* CsHgSbTe3 in Cmc21: r²SCAN+rVV10 ΔHf -0.51 eV/atom
* GaRhSb3Y in Cmce: r²SCAN+rVV10 ΔHf -0.58 eV/atom
* Heusler Co2SnTi: B3LYP ΔHf -0.32 eV/atom [lab value: formation enthalpy -154 kJ/mol (powder, 298 K, high-temperature direct synthesis calorimetry)]
* Ag2GeSTe2 in Cmc21: HSE06 ΔHf -0.17 eV/atom
* orthorhombic perovskite CaO3Zr: r²SCAN+rVV10 ΔHf -3.65 eV/atom [lab value: formation enthalpy -1766.9 kJ/mol (perovskite, 298.15 K)]
* HfSb in Cmcm: vdW-DF-cx ΔHf -0.59 eV/atom
* CoHfPtZn in F-43m: r2SCAN ΔHf -0.65 eV/atom
* K2O2Pd in Immm: r2SCAN ΔHf -1.19 eV/atom
* As7CsNi4 in R-3: r2SCAN ΔHf -0.28 eV/atom
* ordered Pd2Sb0.5P0.5 in Cmc21: r2SCAN ΔHf -0.47 eV/atom
* Ag3CsTb2Te5 in Cmcm: r²SCAN+rVV10 ΔHf -1.05 eV/atom
* Np3S5 in Pnma: r2SCAN ΔHf -2.10 eV/atom